{"compound": "SrMn₂(PO₄)₂", "space_group": "P1̄", "method": "r2SCAN+U shifted to the HSE06 gap", "refractive index n at 28° from [100] (λ = 589 nm)": 1.67, "refractive index (589 nm, 54° from c)": 1.68, "refractive index at 589 nm in a direction 41° from the b axis": 1.68}
{"compound": "SrMoON₂", "space_group": "Pmc2₁", "method": "r2SCAN shifted to the HSE06 gap", "real part of the refractive index for E ∥ a at 589 nm": 4.70, "refractive index nb at 589 nm": 2.84, "n (E ∥ c, λ = 589 nm)": 2.63}
{"compound": "Ag₃RhF₆", "space_group": "C2/m", "method": "r2SCAN shifted to the HSE06 gap", "refractive index nb at 589 nm": 1.89, "refractive index at 589 nm for light polarized almost perpendicular to the bc plane": 1.90, "refractive index (589 nm, 7° from c)": 1.95}
{"compound": "PbCrSeO₆", "space_group": "C2", "method": "r2SCAN shifted to the HSE06 gap", "refractive index (589 nm, 32° from c)": 2.27, "refractive index n at 29° from [100] (λ = 589 nm)": 2.46, "refractive index at 589 nm in a direction 15° from the b axis": 2.46}
{"compound": "Zn₂NBr", "space_group": "Pna2₁", "method": "r2SCAN shifted to the HSE06 gap", "real part of the refractive index for E ∥ a at 589 nm": 2.17, "refractive index nb at 589 nm": 2.22, "n (E ∥ c, λ = 589 nm)": 2.22}
{"compound": "SrZr₄(AsO₄)₆", "space_group": "R3̄", "method": "r2SCAN shifted to the HSE06 gap", "ordinary refractive index at 589 nm": 1.72, "n (E ∥ c, λ = 589 nm)": 1.73}
{"compound": "Zn2SiSe4", "space_group": "I-42m", "method": "r2SCAN shifted to the HSE06 gap", "ordinary refractive index at 589 nm": 2.61, "n (E ∥ c, λ = 589 nm)": 2.60}
{"compound": "AgBiPdS3", "space_group": "P212121", "method": "r2SCAN shifted to the HSE06 gap", "real part of the refractive index for E ∥ a at 589 nm": 3.26, "refractive index nb at 589 nm": 4.04, "n (E ∥ c, λ = 589 nm)": 4.48}
{"compound": "Pb₈MnFe₂F₂₄", "space_group": "P2₁/c", "method": "r2SCAN+U shifted to the HSE06 gap", "refractive index (589 nm, 40° from c)": 1.79, "refractive index n at 25° from [100] (λ = 589 nm)": 1.84, "refractive index nb at 589 nm": 1.84}
{"compound": "C₁₁H₁₉Cl₂FeN₂PS", "space_group": "P1̄", "method": "r2SCAN+rVV10 shifted to the HSE06 gap", "refractive index (589 nm, 37° from c)": 1.62, "refractive index at 589 nm in a direction 43° from the b axis": 1.72, "refractive index n at 39° from [100] (λ = 589 nm)": 1.76}
{"compound": "CrSCl", "space_group": "R3m", "method": "r2SCAN+rVV10 shifted to the HSE06 gap", "ordinary refractive index at 589 nm": 2.62, "n (E ∥ c, λ = 589 nm)": 2.28}
{"compound": "HgSnBrCl", "space_group": "Pm", "method": "r2SCAN+rVV10 shifted to the HSE06 gap", "refractive index (589 nm, 30° from c)": 2.72, "refractive index n at 54° from [100] (λ = 589 nm)": 3.01, "refractive index nb at 589 nm": 3.71}
{"compound": "Ca₂CdCl₆", "space_group": "C2/m", "method": "r2SCAN+rVV10 shifted to the HSE06 gap", "refractive index n at 30° from [100] (λ = 589 nm)": 1.72, "refractive index (589 nm, 40° from c)": 1.76, "refractive index nb at 589 nm": 1.77}
{"compound": "LiReO4", "space_group": "P-1", "method": "r2SCAN shifted to the HSE06 gap", "refractive index (589 nm, 37° from c)": 1.91, "refractive index (589 nm, 57° from c)": 1.92, "refractive index at 589 nm in a direction 35° from the b axis": 1.93}
{"compound": "TiHSeBr", "space_group": "R3m", "method": "r2SCAN+rVV10 shifted to the HSE06 gap", "ordinary refractive index at 589 nm": 4.15, "n (E ∥ c, λ = 589 nm)": 3.21}
{"compound": "Gd(NO3)3·6H2O", "space_group": "P-1", "method": "r2SCAN+rVV10 shifted to the HSE06 gap", "refractive index n at 35° from [100] (λ = 589 nm)": 1.55, "refractive index (589 nm, 7° from c)": 1.57, "refractive index n at 55° from [100] (λ = 589 nm)": 1.67}
{"compound": "K₂TbErSe₄", "space_group": "P2/m", "method": "r2SCAN+rVV10 shifted to the HSE06 gap", "index of refraction at 589 nm for light polarized perpendicular to the ab-plane": 2.31, "refractive index nb at 589 nm": 2.48, "real part of the refractive index for E ∥ a at 589 nm": 2.48}
{"compound": "GdScCCl2", "space_group": "P3m1", "method": "r2SCAN+rVV10 shifted to the HSE06 gap", "ordinary refractive index at 589 nm": 3.01, "n (E ∥ c, λ = 589 nm)": 2.72}
{"compound": "Li₂Sr₄Cd₃P₆", "space_group": "Cmcm", "method": "r2SCAN shifted to the HSE06 gap", "real part of the refractive index for E ∥ a at 589 nm": 3.35, "refractive index nb at 589 nm": 3.80, "n (E ∥ c, λ = 589 nm)": 3.26}
{"compound": "Zn3PBr2F", "space_group": "Pm", "method": "r2SCAN+rVV10 shifted to the HSE06 gap", "refractive index n at 32° from [100] (λ = 589 nm)": 2.02, "refractive index (589 nm, 26° from c)": 2.11, "refractive index nb at 589 nm": 2.17}
{"compound": "Lu₂Mo₃O₁₂", "space_group": "C2/c", "method": "r2SCAN shifted to the HSE06 gap", "refractive index nb at 589 nm": 2.16, "refractive index (589 nm, 28° from c)": 2.24, "refractive index n at 47° from [100] (λ = 589 nm)": 2.27}
{"compound": "AgFeBrCl₃", "space_group": "P1", "method": "r2SCAN+U+rVV10 shifted to the HSE06 gap", "refractive index at 589 nm in a direction 21° from the b axis": 2.04, "refractive index n at 23° from [100] (λ = 589 nm)": 2.06, "refractive index (589 nm, 67° from c)": 2.14}
{"compound": "Na₂UBr₆", "space_group": "P3̄m1", "method": "r2SCAN+U shifted to the HSE06 gap", "ordinary refractive index at 589 nm": 1.84, "n (E ∥ c, λ = 589 nm)": 1.83}
{"compound": "C₁₇H₂₂O₅S", "space_group": "P1", "method": "r2SCAN+rVV10 shifted to the HSE06 gap", "refractive index at 589 nm in a direction 8° from the b axis": 1.61, "refractive index n at 18° from [100] (λ = 589 nm)": 1.76, "n (λ = 589 nm, E nearly ⊥ ab)": 1.81}
{"compound": "Eu₂Be₂SiO₇", "space_group": "P4̄2₁m", "method": "r2SCAN shifted to the HSE06 gap", "ordinary refractive index at 589 nm": 1.94, "n (E ∥ c, λ = 589 nm)": 1.82}
{"compound": "InGaS3", "space_group": "C2/m", "method": "r2SCAN+rVV10 shifted to the HSE06 gap", "refractive index n at 11° from [100] (λ = 589 nm)": 2.55, "refractive index nb at 589 nm": 2.71, "refractive index (589 nm, 15° from c)": 2.79}
{"compound": "RbZrCl₅", "space_group": "C2/c", "method": "r2SCAN+rVV10 shifted to the HSE06 gap", "refractive index (589 nm, 5° from c)": 1.81, "refractive index nb at 589 nm": 1.92, "refractive index at 589 nm for light polarized almost perpendicular to the bc plane": 1.92}
{"compound": "BaGeO₃", "space_group": "P1̄", "method": "r2SCAN shifted to the HSE06 gap", "refractive index n for 589 nm light polarised nearly perpendicular to (010)": 1.75, "refractive index n at 7° from [100] (λ = 589 nm)": 1.76, "refractive index (589 nm, 4° from c)": 1.76}
{"compound": "Sr₂AcBiO₆", "space_group": "P2₁/c", "method": "r2SCAN shifted to the HSE06 gap", "n (λ = 589 nm, E nearly ⊥ ab)": 2.02, "refractive index n at 4° from [100] (λ = 589 nm)": 2.05, "refractive index nb at 589 nm": 2.06}
{"compound": "Pr3GdAl4O12", "space_group": "R32", "method": "r2SCAN shifted to the HSE06 gap", "ordinary refractive index at 589 nm": 2.01, "n (E ∥ c, λ = 589 nm)": 1.98}
{"compound": "GaAl₂N₃", "space_group": "Cm", "method": "r2SCAN shifted to the HSE06 gap", "refractive index nb at 589 nm": 2.09, "refractive index (589 nm, 44° from c)": 2.09, "refractive index n at 29° from [100] (λ = 589 nm)": 2.13, "experiment": "GaAl2N3 (alloy, P63mc): refractive index = 2.174 (film, in the basal plane, prism coupling at 632.8 nm)"}
{"compound": "Cs₂SiTe₄", "space_group": "C2/m", "method": "r2SCAN+rVV10 shifted to the HSE06 gap", "refractive index (589 nm, 13° from c)": 2.43, "refractive index nb at 589 nm": 2.52, "refractive index n at 19° from [100] (λ = 589 nm)": 3.17}